crystal	space group	case	theory	remark	result	expt.
NbRuSb half-Heusler(111) slab	-	-	r2SCAN	may be polar	surface energy 1.98 J/m²	-
PdPt2Cu6	R-3m, No. 166	-	r2SCAN	-	plasma frequency 5.39 eV; rms Fermi velocity 6.26 ×10⁵ m/s; resistivity times mean free path 11.5 ×10⁻¹⁶ Ω m²; lowest plasma frequency 4.64 eV; highest plasma frequency 6.63 eV; resistivity times mean free path along best axis 7.05 ×10⁻¹⁶ Ω m²	-
VF4	P21/c	-	r²SCAN+rVV10	-	volume 12.1 Å³ per atom	volume = 12.83 Å³/atom (diffraction)
Zr2FeIn(110) slab	P4/mmm, No. 123	film thickness 11.1 Å	HSE06	doubtful	work function 3.97 eV	-
antifluorite Rb2Te	Fm-3m	-	r²SCAN+rVV10 shifted to the HSE06 gap	-	refractive index at long wavelengths 1.87; electronic permittivity 3.48; refractive index at 589 nm 1.99; Abbe number 8.4; onset of direct absorption at 1 per μm 2.94 eV; calculated onset above band gap 0.23 eV	-
PaSnSe3	P21/m, No. 11	-	r²SCAN+rVV10	-	energy above hull 83 meV/atom; cohesive energy 4.78 eV/atom; density 5.95 g/cm³; formation energy with spin-orbit coupling -1.086 eV/atom	-
ZrGe2O6	P-31m	-	HSE06+BSE	-	binding energy of the lowest direct exciton 0.763 eV; energy of the lowest bright exciton 4.784 eV; refractive index at 589 nm with excitons 2.081	-
Sr4CoFeO8	Cmmm, No. 65	-	r²SCAN+U	-	bulk over shear modulus 1.73; longitudinal sound speed 6.33 km/s; transverse sound speed 3.62 km/s; mean sound speed 4.02 km/s; Debye temperature 507 K; minimum lattice thermal conductivity 1.4 W/(m K)	-
Cu4AlGaS6	Cm, No. 8	-1.2% equibiaxial strain in (001)	PET-OMAD-S (machine-learned potential)	-	lowest optical phonon at the zone centre (negative if imaginary) 63.83 cm⁻¹	-
ScZr2As3	C2/m, No. 12	-	r2SCAN	-	volume 21.0 Å³ per atom	-
ThOs2B2	Fddd, No. 70	-	r2SCAN	-	mean Bader charge (Th) 1.89 e; mean Bader charge (Os) -0.67 e; mean Bader charge (B) -0.28 e	-
PrCr2Al20	Fd-3m, No. 227	-	r2SCAN	-	formation energy -0.14 eV per atom	-